HfBeB [P-6m2] by G₀W₀@r2SCAN => G0W0 electron lifetime at 2 eV 8.9 fs, electron inelastic mean free path λ at 2 eV in the G0W0 approximation 6.0 nm, electron inelastic mean free path λ at 5 eV in the G0W0 approximation 2.4 nm, hot-hole lifetime at 2 eV (G0W0) 3.9 fs, inelastic scattering length of holes at 2 eV in the G0W0 approximation 2.1 nm
C24H35I2NO5 [P1, no. 1] by r2SCAN+rVV10 => V/N 9.9 Å³/atom
Bi2AuO5 [P4/ncc, no. 130] by r2SCAN meta-GGA => ρλ along the worst axis 171 ×10⁻¹⁶ Ω m²
S substituting for As at the Pt(001)/GaAs(001) interface, 1.56×10¹⁴ per cm² by HSE06 hybrid DFT (remark: an idealized interface; the same calculation in r2SCAN failed its lab check on Si and Ge) => energy for As-site substitution in the GaAs interior with respect to the main interfacial site 1.27 eV, E(As site, 4th atomic layer of GaAs) − E(main interface site) 0.34 eV, dopant energy on the As lattice site in the second GaAs atomic layer from the interface, relative to the primary interface site 0.00 eV
Nb2MoCo [P4/mmm, no. 123], +2.4% uniaxial strain along [001] by r2SCAN+rVV10 => density of states within about 0.2 eV of the Fermi energy 0.623 states/eV per atom, mean Fermi speed 3.864 10⁵ m/s, spin polarization P close to the Fermi level 48.95 %, maximum local spin moment 1.622 μB
MgZr5Sb3 [P63/mcm, no. 193] by r2SCAN meta-GGA => B0 110 GPa
amorphous Si0.6Zn0.4O1.6 on GaN by r2SCAN with hybrid band edges (remark: a learned potential made the glass) => hole tunneling barrier 1.56 eV
K3IrCl7 [Cm, no. 8] by r2SCAN+rVV10 => formation energy per atom -1.54 eV atom⁻¹
TaNbO5 [Cc, no. 9], (010)-oriented surface, terminated by 2 O, with O beneath, from the bulk band edges by r2SCAN meta-GGA => surface ionization potential (IP) 7.65 eV
Bi2PoSe2 [R3m, no. 160] by r2SCAN+rVV10 shifted to the HSE06 gap => refractive index at 589 nm (E ⊥ c) 6.59, refractive index at 589 nm for light polarized along c 6.09
ordered Hf0.25Ti0.75Pd3 [P4/mmm, no. 123] by r2SCAN meta-GGA => occupation n_5d per Hf atom 2.7, mean energy of the filled hafnium 5d states measured from the Fermi level -3.99 eV, occupation n_3d per Ti atom 2.7, mean energy of the filled titanium 3d states measured from the Fermi level -3.12 eV, occupation n_4d per Pd atom 9.3, mean energy of the filled palladium 4d states measured from the Fermi level -3.89 eV
paraelectric SbSI by r2SCAN+rVV10 => F_vib(50 K) 24 meV atom⁻¹, F_vib(100 K) 16 meV atom⁻¹, F_vib(200 K) -11 meV atom⁻¹, F_vib(298 K) -50 meV atom⁻¹, F_vib(600 K) -211 meV atom⁻¹, F_vib(1000 K) -486 meV atom⁻¹
perovskite KCuF3 [I4/mcm, no. 140] by revPBE+D3 => V/N 14.1 Å³/atom; vs observed: volume = 13.49 Å³/atom (diffraction)
Pb2Br3Cl [P3m1] by r2SCAN+rVV10 => energy above hull (E_hull) 64 meV atom⁻¹, cohesive energy (E_coh) 3.10 eV atom⁻¹, ρ 5.62 g/cm3, formation energy with SOC -1.005 eV atom⁻¹
Mo2O5 [Pnna] by r2SCAN+U => V/N 19.5 Å³/atom
YOF [P21/c, no. 14] by r2SCAN meta-GGA => hole polaron binding energy (Fröhlich model) 358 meV, large-polaron binding energy for electrons 159 meV